Computed values

compound & space group & case & method & remark & result & experiment \\
\hline
AlN & F-43m & at 6 GPa & vdW-DF-cx & doubtful & hole mass (harmonic mean over directions) 0.684 m_e & - \\
ordered In$_{0.5}$Ga$_{0.25}$Al$_{0.25}$Sb$_{0.25}$P$_{0.75}$ & P1, no. 1 & - & PBEsol & - & hole mass (harmonic mean over directions) 0.147 m_e; shear modulus (Hill average) 35.08 GPa; Young's modulus (Hill average) 89.62 GPa; highest zone-centre vibration of the computed cell 414.8 cm⁻¹; energy of mixing from In2GaAlP4 and In2GaAlSb4 in the I-4 structure 31.77 meV/atom; Poisson's ratio (Hill average) 0.277 & - \\
CaPAsO$_6$ & P312, no. 149 & - & revTPSS & doubtful & hole mass (harmonic mean over directions) 5.951 m_e & - \\
As$_2$O$_3$ & P6$_3$mc, no. 186 & - & TM & - & hole mass (harmonic mean over directions) 2.350 m_e & - \\
RbNa$_2$AgSO & Pmn2$_1$, no. 31 & - & PBEsol & - & hole mass (harmonic mean over directions) 2.146 m_e; shear modulus (Hill average) 10.50 GPa; Young's modulus (Hill average) 27.65 GPa; highest zone-centre vibration of the computed cell 584.5 cm⁻¹; Poisson's ratio (Hill average) 0.317; longitudinal speed of sound in a polycrystal 3.425 km/s & - \\
Pb$_3$MgS$_4$ & P4/mmm, no. 123 & +1% equibiaxial strain in (001) & optB86b-vdW & - & hole mass (harmonic mean over directions) 0.138 m_e & - \\
Na$_2$ScBiSe$_2$S$_2$ & P2/m, no. 10 & - & r2SCAN & - & hole mass (harmonic mean over directions) 0.443 m_e; median energy of the optical transitions 4.599 eV & - \\
Ca$_4$GeTe$_5$ & I4/mmm, no. 139 & - & PBEsol & doubtful & hole mass (harmonic mean over directions) 0.176 m_e & - \\
beta-FeSi$_2$ & - & under 4 GPa & OFR2 & - & hole mass (harmonic mean over directions) 0.264 m_e & FeSi2 (Cmce) at ambient pressure: hole mass = 0.9 m_e (multi-band fit to Udono's measured conductivity) \\
S & C2/c & +1.5% shear strain between [010] and [001] & r2SCAN & doubtful & hole mass (harmonic mean over directions) 0.605 m_e & - \\
SrInS2Cl & C2/m & - & r²SCAN+SOC & - & hole mass (harmonic mean over directions) 1.008 m_e & - \\
Ga2Se5 & I4/m & - & PBEsol & - & hole mass (harmonic mean over directions) 0.536 m_e; shear modulus (Hill average) 23.67 GPa; Young's modulus (Hill average) 54.65 GPa; elastic constant C11 58.36 GPa; elastic constant C12 -5.37 GPa & - \\
C$_3$H$_3$BrN$_2$Se$_3$ & P2$_1$/m, no. 11 & - & r²SCAN+D3(BJ) & - & hole mass (harmonic mean over directions) 2.169 m_e & - \\
ordered ScSi$_{0.5}$Ge$_{0.5}$Te$_3$ & R3, no. 146 & - & rVV10 & - & hole mass (harmonic mean over directions) 0.346 m_e; shear modulus (Hill average) 16.47 GPa; Young's modulus (Hill average) 41.28 GPa; elastic constant C11 72.45 GPa; elastic constant C12 18.47 GPa & - \\
Pb2MgZnSe4 & Pm & - & r2SCAN & - & hole mass (harmonic mean over directions) 0.656 m_e & - \\
SeO$_2$Cl$_2$ & Fdd2, no. 43 & - & r²SCAN+D3(BJ) & doubtful & hole mass (harmonic mean over directions) 3.309 m_e & - \\
SnHgSe2 & R3m & - & GLLB-SC & - & hole mass (harmonic mean over directions) 0.351 m_e & - \\
KLiSnS2 & C2/m & - & r2SCAN & doubtful & hole mass (harmonic mean over directions) 2.390 m_e & - \\
As$_3$PTe$_6$ & Cm, no. 8 & - & mBEEF & doubtful & hole mass (harmonic mean over directions) 0.169 m_e & - \\
RbBe$_4$As$_3$ & P4/mmm, no. 123 & lattice parameters set to CsBe$_4$As$_3$ values & BEEF-vdW & - & hole mass (harmonic mean over directions) 0.272 m_e & - \\
Cs2NaP & P63/mmc & - & rSCAN & - & hole mass (harmonic mean over directions) 2.589 m_e & - \\
Sc$_2$In$_2$Ga$_3$N$_7$ & Cm, no. 8 & - & r2SCAN & doubtful & hole mass (harmonic mean over directions) 0.718 m_e & - \\
vacancy-ordered double perovskite Rb$_2$SeBr$_6$ & Fm$\bar{3}$m, no. 225 & - & LDA & doubtful & hole mass (harmonic mean over directions) 1.143 m_e & - \\
SrIn2O4 & I4/mmm & - & r²SCAN+D3(BJ) & - & hole mass (harmonic mean over directions) 1.649 m_e; shear modulus (Hill average) 56.96 GPa; Young's modulus (Hill average) 149.5 GPa; elastic constant C11 226.4 GPa; elastic constant C12 46.71 GPa & - \\
RbMgSb & P4/nmm, no. 129 & - & r2SCAN & - & hole mass (harmonic mean over directions) 0.529 m_e; shear modulus (Hill average) 13.90 GPa; Young's modulus (Hill average) 34.60 GPa; elastic constant C11 54.26 GPa; elastic constant C12 7.41 GPa & - \\
K$_2$CaPbI$_6$ & Fm$\bar{3}$m, no. 225 & lattice parameters set to K$_2$CaPbBr$_6$ values & LDA & - & hole mass (harmonic mean over directions) 0.880 m_e & - \\
tetragonal perovskite SrZrO$_3$ & - & under 3 GPa & PBEsol & doubtful & hole mass (harmonic mean over directions) 0.797 m_e & - \\
ordered Sn$_{0.5}$Ge$_{2.5}$N$_4$ & F$\bar{4}$3m, no. 216 & lattice parameters set to SnSi$_5$N$_8$ values & rev-vdW-DF2 & - & hole mass (harmonic mean over directions) 0.924 m_e & - \\
LaAlIn$_2$O$_6$ & R$\bar{3}$, no. 148 & - & PBEsol & doubtful & hole mass (harmonic mean over directions) 1.823 m_e & - \\
Cd$_2$Mg$_3$ZnTe$_6$ & P1, no. 1 & - & TASK & - & hole mass (harmonic mean over directions) 0.406 m_e & - \\
CH$_3$Cl$_3$Sn & Pnma, no. 62 & +3.6% shear, axes [001] and [010] & rVV10 & doubtful & hole mass (harmonic mean over directions) 1.366 m_e & - \\
Al8As3Sb5 & R3m & - & PBEsol & - & hole mass (harmonic mean over directions) 0.239 m_e & - \\